[vdW-DF3-opt2] BiTeF (space group P3m1): calculated band gap = 1.0 eV
[r²SCAN] chalcopyrite InCuTe₂: volume = 30 Å³ per atom [lab value: volume 29.33 Å³/atom (diffraction)]